Calculated properties

PET-OMat-S (machine-learned potential) predicts that CaSnTe2 [C2/m, no. 12] has a volume per atom of 33 Å^3/atom. r2SCAN meta-GGA gives B4Cr3 [Immm, no. 71] (-1.6% uniaxial strain along [001]) a volume per atom of 8 Å^3/atom. As measured, unstrained B4Cr3 (Immm) has a volume of 8.20 Å³/atom (diffraction). rSCAN gives AlCr2Mn3 [P4/mmm, no. 123] (at 5 GPa) a volume per atom of 11 Å^3/atom. r2SCAN meta-GGA gives VWZr [Imma, no. 74] a volume per atom of 17 Å^3/atom. rVV10 gives alpha-oxygen [C2/m, no. 12] (-1.5% biaxial strain in the (100) plane) a volume per atom of 17 Å^3/atom. r2SCAN+rVV10 gives Se4SnSr3 [Pmm2, no. 25] a volume per atom of 30 Å^3/atom. HSE06 hybrid DFT predicts that TaGa2Al3 [P-4m2] has a volume per atom of 17 Å^3/atom. r2SCAN meta-GGA gives Ta5Cr [C2/m] a volume per atom of 17 Å^3/atom. r2SCAN meta-GGA predicts that Mg2O8TeU [Cmmm, no. 65] has a volume per atom of 12 Å^3/atom. r2SCAN meta-GGA gives S3SbSc4 [P63/mmc, no. 194] a volume per atom of 19 Å^3/atom. DFT (PBEsol) gives YSb2 [P4/nmm] a volume per atom of 27 Å^3/atom. r2SCAN+rVV10 predicts that IrSe4V [Cm, no. 8] has a volume per atom of 21 Å^3/atom. PET-MAD-S 1.6 (machine-learned potential) predicts that Br4InNa2Tl [Imma, no. 74] has a volume per atom of 31 Å^3/atom. r2SCAN meta-GGA gives Sr3Si4 [P42/mnm] a volume per atom of 27 Å^3/atom. r2SCAN meta-GGA predicts that a chemically disordered alloy of Mg2Ge0.886Si0.114 [Fm-3m, no. 225] has a volume per atom of 21 Å^3/atom. r2SCAN meta-GGA predicts that Al4PtSc [Cmcm, no. 63] has a volume per atom of 17 Å^3/atom. DFT (PBEsol) gives Ge4Hf4ScTa [P4/m, no. 83] a volume per atom of 18 Å^3/atom. DFT-LDA gives As2Hg3I2 [C2/m, no. 12] (at 2 GPa) a volume per atom of 27 Å^3/atom. r2SCAN+rVV10 predicts that Ca3Te2 [R-3m, no. 166] has a volume per atom of 36 Å^3/atom. r2SCAN+rVV10 predicts that S4SiSr2 [Ama2, no. 40] has a volume per atom of 25 Å^3/atom. r2SCAN meta-GGA predicts that HSSc [I41md, no. 109] has a volume per atom of 12 Å^3/atom. r2SCAN+U predicts that CsF6ScV [Imma, no. 74] has a volume per atom of 17 Å^3/atom. r2SCAN meta-GGA gives lanthanum diselenide (LaSe2) [P21/c, no. 14] a volume per atom of 26 Å^3/atom. r2SCAN+U gives inverse spinel nickel aluminate [Imma, no. 74] a volume per atom of 9 Å^3/atom.